Ba2MnB2O6 (C2/m), spins alternating (010) planes by vdW-DF-cx -> magnetic moment 0.0 μ_B/atom
gamma-Ge₃N₄ (Fd3̄m, cubic) by r2SCAN -> lowest zone-centre optic mode frequency (negative when imaginary) 153.9 1/cm, average lattice thermal conductivity at room temperature 53.53 W/mK, direction-averaged lattice contribution to the thermal conductivity at room temperature with every element isotopically pure 57.66 W/mK
triclinic W₂UNa₂O₁₀ (P1̄, triclinic) by r2SCAN -> shear modulus of elasticity 34.5 GPa, tensile modulus 87.0 GPa, Poisson's ratio ν 0.26, volumetric mass density 6.60 g/cm3, bulk modulus (K) 45.9 GPa, universal anisotropy index A^U 1.9
Be4FeSi (F-43m) by HSE06 -> calculated widest band gap in the vicinity of the Fermi level 1.359 eV, calculated energy of the lowest unoccupied state relative to the highest occupied state 1.359 eV
C15 Laves phase Rh₂Ba by r2SCAN -> shear modulus of elasticity 31.1 GPa, tensile modulus 85.0 GPa, Poisson's ratio ν 0.37, volumetric mass density 9.39 g/cm3, bulk modulus (K) 105 GPa, universal anisotropy index A^U 0.02
Sc2VAlN (P4/mmm) by PBEsol -> transverse acoustic velocity v_T in polycrystalline form 4.800 km/s, Θ_D (elastic) 640.6 K
P-3m1 SrMg2As2(0001) on Pnma Bi2S3(100) by r2SCAN+rVV10 -> work of separation 0.51 J/m², shortest interatomic distance across the interface 2.47 angstrom, interface dipole potential step ΔV -0.36 eV
hexagonal Co₂Pr₂I (P6₃/mmc, hexagonal) by r2SCAN+rVV10 -> I quadrupolar coupling constant C_Q (absolute value) 212 MHz, highest I NQR frequency 63.6 MHz
triclinic C₁₂H₁₂N₂S₂ (P1̄, triclinic), at 3 gigapascals by rVV10 -> calculated minimum direct band gap 2.247 eV
wurtzite BeTe (P63mc), +1.5% biaxial strain in the (11-20) plane by PET-OMat-S (machine-learned potential) -> volume 23 Å³/atom
BaSrCuGe2Si (Fmmm) by r2SCAN -> reflectivity at 450 nm 39 %, reflectivity at 550 nm 44 %, reflectivity at 633 nm 42 %, reflectivity at 650 nm 42 %
Ni₀.₅₉Ti₀.₂₅Nb₀.₀₉Zr₀.₀₇ glass by r2SCAN (remark: a learned potential made the glass) -> specific mass 7.57 g/cm3
hexagonal In₂CaAs₂ (P6₃/mmc, hexagonal) by r2SCAN and r2SCAN+rVV10 -> maximum polar-mode LO frequency ω_LO 233 1/cm
tetragonal Cu₄Pd₅Mo (P4/mmm, tetragonal) by r2SCAN -> imaginary part of the interband dielectric function at 0.5 eV 86, imaginary part of the interband dielectric function at 0.75 eV 71, imaginary part of the interband dielectric function at 1 eV 45, imaginary part of the interband dielectric function at 1.25 eV 36, imaginary part of the interband dielectric function at 1.5 eV 24, imaginary part of the interband dielectric function at 2 eV 21
orthorhombic NiBaN (Pnma, orthorhombic), double counting: fixed, bands: pbesol, kelvin: 600 by PBEsol+DMFT at 600 K with a fixed double counting -> proportion of states on the magnetic ions at the poorer edge of the DMFT band gap, defined as 0 if the gap is absent or set by a broad band 0.00 %
monoclinic VKOF₄ (P2₁/c, monoclinic) by r2SCAN shifted to the HSE06 gap -> long-wavelength refractive index 1.63, optical permittivity ε_opt 2.67, real refractive index (589 nm) 1.66, optical birefringence (λ → ∞) 0.100, Δn at 589 nm 0.107, Abbe number (ν_d) 37
rhombohedral In₂CdGeO₆ (R3, rhombohedral), neutral V_In (site 1 of 2), periodic cell with 40 atoms by PBEsol -> total magnetic moment per cell 2.999 μB, maximum local spin moment 0.404 μB
Fm-3m Co(100) on P-3m1 Cs2PtC2(11-20) by r2SCAN+rVV10 with HSE06 band edges (remark: this method failed a lab check: a barrier's change between two metals on one substrate) -> barrier height Φ_Bn 0.67 eV, barrier height Φ_Bp 0.85 eV
Sn/N-terminated diamond(100) interface by r2SCAN with HSE06 band edges (remark: this method failed its lab check) -> barrier height Φ_Bn 3.36 eV, barrier height Φ_Bp 1.94 eV
tetragonal GaNi₄Ti₃ (P4/mmm, tetragonal) by r2SCAN -> reflectivity at 450 nm 50 %, reflectivity at 550 nm 47 %, reflectivity at 633 nm 43 %, reflectivity at 650 nm 42 %
MgMoN2 (P63/mmc) by r2SCAN -> calculated widest band gap in the vicinity of the Fermi level 0.829 eV, calculated energy of the lowest unoccupied state relative to the highest occupied state 0.829 eV
NbNi2In (Fm-3m) by PBEsol (remark: without LO-TO splitting) -> highest phonon wavenumber at q = 0 (without LO–TO splitting) 196 1/cm
monoclinic PaLa₂Na₃Se₆ (C2/m, monoclinic) by r2SCAN+rVV10 -> magnitude of the Pa spin magnetic moment with spin-orbit coupling 1.12 μB
C3H20N4O10 (Fmm2), at 1 GPa by r2SCAN+D3(BJ) -> volume 8 Å³/atom [measured: C3H20N4O10 (Fmm2) at ambient pressure: volume 8.10 Å³/atom (diffraction)]
orthorhombic TiW₂Nb₂Ta (Cmmm, orthorhombic) by r2SCAN+SOC -> volume 17 Å³/atom
hexagonal Ir₃Y₇ (P6₃mc, hexagonal) by r2SCAN -> volume 26 Å³/atom
orthorhombic SnGa₂La₆ (Immm, orthorhombic) by r2SCAN -> volume 33 Å³/atom
monoclinic GaCuPt₄ (C2/m, monoclinic) by r2SCAN -> shear modulus of elasticity 67.7 GPa, tensile modulus 185 GPa, Poisson's ratio ν 0.37, volumetric mass density 17.6 g/cm3, bulk modulus (K) 232 GPa, universal anisotropy index A^U 0.72
tetragonal InPd₇ (I4/mmm, tetragonal), ε_[100] = +2%, uniaxial by PBEsol -> lowest zone-centre optic mode frequency (negative when imaginary) 95.84 1/cm
cubic Mg₂₃Ca₆ (Fm3̄m, cubic) by r2SCAN -> imaginary part of the interband dielectric function at 0.5 eV 178, imaginary part of the interband dielectric function at 0.75 eV 80, imaginary part of the interband dielectric function at 1 eV 46, imaginary part of the interband dielectric function at 1.25 eV 29, imaginary part of the interband dielectric function at 1.5 eV 21, imaginary part of the interband dielectric function at 2 eV 11
tetragonal Fe₃Mn(102) surface (P4/mmm, tetragonal) by r2SCAN -> surface energy σ 2.3 J/m²
monoclinic GaY₄TeS₂ (P2/m, monoclinic) by r2SCAN -> imaginary part of the interband dielectric function at 0.5 eV 23, imaginary part of the interband dielectric function at 0.75 eV 21, imaginary part of the interband dielectric function at 1 eV 18, imaginary part of the interband dielectric function at 1.25 eV 15, imaginary part of the interband dielectric function at 1.5 eV 13, imaginary part of the interband dielectric function at 2 eV 9.1